Computed values

When monoclinic C13H18O3 (space group No. 4) is calculated with r2SCAN+rVV10, the average electron effective mass is 9.10 m_e.

When orthorhombic Rb2Cd5As4 (space group No. 63) is calculated with r2SCAN+rVV10, the hydrostatic pressure coefficient of the energy gap is 65.7 meV/GPa, the calculated hydrostatic deformation potential of the gap (dE_g/dlnV) is -2.83 eV, the calculated slope of the minimum direct gap vs. ln(V/V0) is -2.83 eV and the incompressibility K is 43.1 GPa.

When trigonal In4B2P3As3 (space group No. 156) is calculated with SCAN, the calculated band gap is 0.00 eV.

When tetragonal TiVCo2As2 (space group No. 115) is calculated with PET-OMat-S (machine-learned potential), the lowest Γ-point phonon frequency excluding acoustic modes (imaginary reported as negative) is 139.0 cm⁻¹.

When the point defect Fe_Zn in triclinic ZnIn2Se2S2 (space group No. 1) (Δμ at the growth limit of lowest defect ΔHf) is calculated with r2SCAN+rVV10 with HSE06 band edges, the E_form at the VBM (q = +1) is -0.67 eV, the E_form at the VBM (q = 0) is 0.18 eV and the E_form at the VBM (q = -1) is 2.49 eV.

When tetragonal Cu2HgSiS4 (space group No. 121) is calculated with r2SCAN meta-GGA, the average electron effective mass is 0.18 m_e.

When beta-Zn2V2O7 (space group C2/m) is calculated with r2SCAN meta-GGA (remark: has imaginary modes), the minimum phonon frequency (negative if imaginary) is -75 cm⁻¹, the upper limit of the phonon spectrum is 1009 cm⁻¹ and the highest zone-center longitudinal optical phonon frequency is 1009 cm⁻¹.

We ran r2SCAN meta-GGA on orthorhombic Na3AuO2 (space group No. 72) and found that its volume per atom is 14.5 Å3/atom. When Na3AuO2 (P42/mnm) is measured, the volume is 17.97 Å³/atom (diffraction).